Within r²SCAN+rVV10 with HSE06 band edges, NaCl(100) [Fm-3m] with an InGaP2(001) [P-4m2] [zincblende (100)] overlayer is found to have a valence band step from the substrate to the film of 3.90 eV and a conduction band step from the substrate to the film of -1.01 eV.

Within r2SCAN, YNi2Ga2 (space group I4/mmm) is found to have a density of states at the Fermi energy of 0.54 per eV per atom.

Ni3AuC (space group Pm-3m) was studied in r2SCAN, where its unscreened Drude plasma energy equals 3.42 eV, its ħω of the lowest plasmon equals 9.99 eV, its Q_LSP (−ε′/ε″) at 633 nm equals 0.19, its solar absorptance α_s (opaque) equals 41 %, its daylight transmission at 10 nm thickness equals 31 % and its absorptive part ε_2 of the interband dielectric function averaged from 800 to 2500 nm equals 48.

Within r2SCAN, HoPS4 (space group I41/acd) is found to have an in-plane (ab) hole effective mass of 2.1 m0 and a hole effective mass along the c axis of 0.98 m0.

AlMo3 (space group Fm-3m) was studied in r2SCAN, where its theoretical band gap E_g equals 0.00 eV. Experimentally, AlMo3 (Pm-3n) has a band gap of 0 eV (a metal, no gap).

LaPtAg2 (space group Cmcm) was studied in r2SCAN, where its elastic constant C11 equals 127 GPa, its elastic constant C12 equals 75.4 GPa, its elastic constant C13 equals 91.4 GPa, its elastic constant C22 equals 159 GPa, its elastic constant C23 equals 75.0 GPa and its elastic constant C33 equals 92.8 GPa.

Within r2SCAN, Mg2Rh3Sb2 (space group R3m) is found to have an unscreened Drude plasma energy of 3.81 eV, an unscreened plasma energy (minimum over polarisation directions) of 2.62 eV, a ħω of the lowest plasmon of 18.24 eV, a Q_LSP (−ε′/ε″) at 633 nm of 0.32, a solar absorptance α_s (opaque) of 47 % and a daylight transmission at 10 nm thickness of 39 %.

Ca3Sm2PuN6 (space group C2/m) was studied in r2SCAN, where its average electron effective mass equals 6.40 m0.

Sr2CaUO6 (space group P21/c) was studied in r2SCAN, where its theoretical smallest valence-to-conduction band separation at the same k-point equals 2.49 eV.

AlGaAs2(112) [P-4m2] [zincblende (110)] with a CuBr(110) [F-43m] overlayer, fit 2 was studied in r²SCAN+rVV10 (remark: not checked against measurements), where its valence band step from the substrate to the film equals 0.29 eV and its conduction band step from the substrate to the film equals -0.22 eV.

LiAuH2 (space group R-3m) was studied in HSE06, where its theoretical band gap E_g equals 1.02 eV.

Within HSE06, CdAlAsS (space group R3m) is found to have a highest Γ-point phonon frequency without LO–TO splitting (HSE06) of 413 1/cm, an IR intensity of the strongest mode (HSE06) of 578 km/mol per formula unit, a volume-normalized sum of all IR mode intensities calculated with HSE06 of 15.07 km/mol per Å³ and a fraction of the total IR intensity in the strongest line (HSE06) of 40 %.

The 119Sn Mössbauer spectrum of InSn2Se3 (space group Immm) was studied in r²SCAN+rVV10, where its Sn IS vs. CaSnO3 or SnO2 equals 3.63 mm/s, its quadrupolar splitting for Sn equals 0.03 mm/s, its V_zz(Sn) equals -0.35 ×10²¹ V/m² and its Sn-site field-gradient asymmetry parameter equals 0.19.

Y4AlSe3 (space group Cmmm) was studied in r²SCAN+rVV10, where its imaginary dielectric function ε_2 (interband only) at 0.5 eV equals 23, its imaginary dielectric function ε_2 (interband only) at 0.75 eV equals 22, its imaginary dielectric function ε_2 (interband only) at 1 eV equals 19, its imaginary dielectric function ε_2 (interband only) at 1.25 eV equals 15, its imaginary dielectric function ε_2 (interband only) at 1.5 eV equals 12 and its imaginary dielectric function ε_2 (interband only) at 2 eV equals 9.0.

C3Si7 (space group I-4m2) was studied in GFN1-xTB (tight binding), where its mean atomic volume equals 15.6 Å3/atom.

Mn3Sb(PO4)4 (space group Cm) was studied in r²SCAN+U, where its mean atomic volume equals 12.2 Å3/atom.

Within PBE0, the complex formed by substitutional B on the Si site and substitutional Mg on the Si site (BSi–MgSi) in α-quartz SiO2 (remark: the host may rearrange around B_Si–Mg_Si(+2)) is found to have an E(2+/0) - E_VBM of 0.49 eV.

SrLaRu2Si2 (space group P4mm) was studied in r2SCAN, where its elastic constant C11 equals 179 GPa, its elastic constant C12 equals 64.9 GPa, its elastic constant C13 equals 26.0 GPa, its elastic constant C33 equals 27.3 GPa, its elastic constant C44 equals 26.9 GPa and its elastic constant C66 equals 88.1 GPa.

Within r²SCAN+rVV10, Ga2SnBi (space group P21/m) is found to have an unscreened Drude plasma energy of 7.79 eV, an unscreened plasma energy (minimum over polarisation directions) of 7.25 eV, a ħω of the lowest plasmon of 13.68 eV, a Q_LSP (−ε′/ε″) at 633 nm of 2.2, a solar absorptance α_s (opaque) of 14 % and a daylight transmission at 10 nm thickness of 18 %.

Within r²SCAN+rVV10, the Sr2TiO4(001) [I4/mmm]/GaSb(100) [F-43m] interface is found to have a work of separation of 0.830 J/m2, a minimum distance across the interface d_min of 1.90 Å and a dipole-induced potential shift at the interface of -2.94 eV.

Mg on Na's site in NaLi3SiO4 (space group I41/a) (in the growth that favours it most) was studied in r²SCAN with HSE06 band edges (remark: further charges may be stable), where its formation energy for E_F in the middle of the band gap equals 0.21 eV.

Ga6AlN3As4 (space group R3m) was studied in r2SCAN, where its ρ_calc equals 5.310 g/cc, its ⟨d_NN⟩ equals 2.139 Å, its cell parameter a equals 3.669 Å, its lattice parameter c equals 63.35 Å and its ⟨d⟩ from the As site to its 4 NNs equals 2.369 Å.

Ca5Cu2Ga (space group I4/mcm) was studied in r2SCAN, where its PDOS(E_F) of calcium 3d orbitals per eV per atom of Ca equals 0.42, its PDOS(E_F) of copper 3d orbitals per eV per atom of Cu equals 0.046, its PDOS(E_F) of gallium 4s orbitals per eV per atom of Ga equals 0.020 and its PDOS(E_F) of gallium 4p orbitals per eV per atom of Ga equals 0.84.

2H-MoSeS (space group P63mc) was studied in r²SCAN+rVV10, where its mean net atomic charge of Mo from Bader analysis equals 1.19 e, its mean net atomic charge of Se from Bader analysis equals -0.49 e and its mean net atomic charge of S from Bader analysis equals -0.70 e.

Sr6IrAu2 (space group Pnnm) was studied in r2SCAN, where its Ir 5d electron count per atom (filled states) equals 9.0, its occupied Ir 5d band center relative to the Fermi level equals -1.64 eV, its Au 5d electron count per atom (filled states) equals 9.9 and its occupied Au 5d band center relative to the Fermi level equals -4.74 eV.

Within r2SCAN, Ti2Ta3V3 (space group Immm) (pressure: 10 GPa) is found to have a mean atomic volume of 15.3 Å3/atom.

GaBAs2 (space group P3m1) (under biaxial strain of +2.4% in the (0001) plane) was studied in HSE03, where its theoretical band gap E_g equals 0.48 eV.

Within r²SCAN with HSE06 band edges, substitutional Mn on the Tb site (MnTb) in TbPO4 (space group I41/amd) (optimal growth conditions for forming the defect) is found to have a defect formation energy at the valence band maximum (q = 0) of 1.77 eV, a defect formation energy at the valence band maximum (q = -1) of 3.46 eV, a defect formation energy at the valence band maximum (q = -2) of 11.44 eV and a defect formation energy at the valence band maximum (q = -4) of 26.14 eV.

MgHgS2 (space group R-3m) (pressure: 2 GPa) was studied in vdW-DF-C09, where its theoretical band gap E_g equals 1.09 eV.

Within HSE06+BSE, SrLa2ZrO6 (space group R-3) (remark: doubtful) is found to have an exciton binding energy (lowest direct state) of 0.825 eV, an optical gap (lowest bright exciton) of 5.006 eV and a refractive index at 589 nm including excitonic effects of 2.143.

Within r2SCAN, Ti5Ga6 (space group Immm) is found to have an ω_p of 2.01 eV, a Fermi velocity v_F (rms) of 2.18 ×10⁵ m/s, an electrical resistivity times electron MFP of 28.8 ×10⁻¹⁶ Ω m², a lowest free-carrier plasma energy of 1.62 eV, a largest intraband plasma frequency of 2.55 eV and a resistivity × MFP along the best axis of 17.5 ×10⁻¹⁶ Ω m².

Y5Bi (space group Cmmm) was studied in r2SCAN, where its elastic constant C11 equals 57.7 GPa, its elastic constant C12 equals 38.7 GPa, its elastic constant C13 equals 36.6 GPa, its elastic constant C22 equals 67.4 GPa, its elastic constant C23 equals 31.1 GPa and its elastic constant C33 equals 62.8 GPa.